First-principles data

When tetragonal Mg₅PdSn [P4/mmm] is calculated with PBEsol+SOC, the DOS within ~0.2 eV of EF is 0.280 states/eV per atom.
When cubic NiPd₂Zn [Fm-3m] (at the lattice parameters of NiAu₂Zn) is calculated with DFT-r2SCAN, the DOS within ~0.2 eV of EF is 0.889 states/eV per atom, the ⟨vF⟩ is 2.236 10⁵ m/s, the spin polarization near EF is -79.96 %, the max. atomic spin moment ms is 0.914 Bohr magnetons, the free-carrier plasma energy averaged over all directions is 4.570 eV and the mean ρ0 × λ over crystal directions is 12.18 10⁻¹⁶ Ω m².
When tetragonal ScRu₂GeSi [I4mm] is calculated with DFT-r2SCAN, the DOS within ~0.2 eV of EF is 0.511 states/eV per atom.
We ran DFT-r2SCAN on orthorhombic V₅Ge [Cmmm] (10 GPa) and found that its DOS within ~0.2 eV of EF is 0.787 states/eV per atom.
We ran DFT-r2SCAN on tetragonal BaFe₂Se₄ [I4/m] (remark: not the ground state) and found that its DOS within ~0.2 eV of EF is 0.428 states/eV per atom, its spin polarization near EF is 91.88 % and its max. atomic spin moment ms is 2.820 Bohr magnetons. Experiment gives BaFe2Se4 (I4/m) an ordered moment of 2.09 μB (for Fe, 2 K, neutron powder diffraction).
When orthorhombic Sc₄P₃S [Cmmm] (+1.6% equibiaxial strain in (100)) is calculated with TM, the DOS within ~0.2 eV of EF is 0.224 states/eV per atom.
When tetragonal HfCrAg [P4/nmm] is calculated with HSE03, the DOS within ~0.2 eV of EF is 0.435 states/eV per atom.
We ran DFT (LDA) on tetragonal TiIr₂In [I4/mmm] and found that its DOS within ~0.2 eV of EF is 0.289 states/eV per atom and its ⟨vF⟩ is 6.948 10⁵ m/s.
When hexagonal Hf₆CrSn₂ [P-62m] (+2.4% equibiaxial strain in (10-10)) is calculated with DFT-r2SCAN, the DOS within ~0.2 eV of EF is 0.733 states/eV per atom, the ΔE vs. the undeformed cell is 5.722 meV/atom and the average in-plane stress (σxx + σyy)/2 (tensile > 0) is 2.937 GPa.
When tetragonal NpRu₂Si₂ [I4/mmm] is calculated with DFT-PBEsol, the DOS within ~0.2 eV of EF is 2.106 states/eV per atom, the spin polarization near EF is 74.38 % and the max. atomic spin moment ms is 3.359 Bohr magnetons. Experiment gives NpRu2Si2 (I4/mmm) an ordered moment of 1.5 μB (for Np).
We ran mBEEF on orthorhombic CTe₂ [Cmce] (3 GPa) and found that its DOS within ~0.2 eV of EF is 0.102 states/eV per atom.
When the (11-20) surface of V4ZnAlC2 [P-6m2] (7.2 Å film) is calculated with DFT (LDA), the DOS within ~0.2 eV of EF is 0.855 states/eV per atom.
We ran DFT-HSE06 on trigonal NbTi₃Sb₂P₂ [P3m1] (uniaxial strain ε = +1.5% along [0001]) and found that its DOS within ~0.2 eV of EF is 0.326 states/eV per atom, its ΔE vs. the undeformed cell is 1.782 meV/atom and its stress along the uniaxial loading direction (positive for tension) is 2.074 GPa.
We ran DFT-HSE06 on Sc2RuZn2 [I4/mmm] (remark: doubtful) and found that its DOS within ~0.2 eV of EF is 0.260 states/eV per atom.
We ran DFT-r2SCAN on a two-dimensional crystal of Mn₂SSe₂ (bilayer, 180° twist, Se on top of S) and found that its DOS within ~0.2 eV of EF is 0.251 states/eV per atom, its spin polarization near EF is 99.99 % and its max. atomic spin moment ms is 4.024 Bohr magnetons.
When tetragonal Ca₅Ag₄Zn (101) [P4/mmm] (10.7 Å thick) is calculated with DFT (LDA), the DOS within ~0.2 eV of EF is 0.689 states/eV per atom.
When trigonal YZn₂Ge₂ [P-3m1] is calculated with DFT (LDA), the DOS within ~0.2 eV of EF is 0.398 states/eV per atom.
We ran r²SCAN+rVV10 on TiNiCuSi2 [I-4m2] and found that its DOS within ~0.2 eV of EF is 0.361 states/eV per atom.
We ran r²SCAN+SOC on hexagonal Hf₂CuC [P6₃/mmc] and found that its DOS within ~0.2 eV of EF is 0.603 states/eV per atom.
We ran DFT-PBEsol on orthorhombic LaYPt₂ (010) [Amm2] (7.6 Å thick) and found that its DOS within ~0.2 eV of EF is 0.722 states/eV per atom.
When tetragonal LaFeSi [P4/nmm] (-3% equibiaxial strain in (100)) is calculated with MN15-L, the DOS within ~0.2 eV of EF is 0.868 states/eV per atom.
We ran DFT-PBEsol on hexagonal NbAu₂ [P6/mmm] and found that its DOS within ~0.2 eV of EF is 0.325 states/eV per atom and its ⟨vF⟩ is 5.973 10⁵ m/s.
When TaTiCo6 [Pmm2] (+2% biaxial strain in the (001) plane, other dimensions held) is calculated with DFT-r2SCAN (remark: doubtful), the DOS within ~0.2 eV of EF is 0.779 states/eV per atom, the spin polarization near EF is -51.41 %, the max. atomic spin moment ms is 1.674 Bohr magnetons, the ΔE vs. the undeformed cell is 13.11 meV/atom and the average in-plane stress (σxx + σyy)/2 (tensile > 0) is 8.412 GPa.
When Sr2Cu [Fm-3m] (on the lattice of Sr2Rh) is calculated with rev-vdW-DF2 (remark: doubtful: the average over energy may be far from the value at the Fermi level itself, and can even change the other way), the DOS within ~0.2 eV of EF is 1.051 states/eV per atom.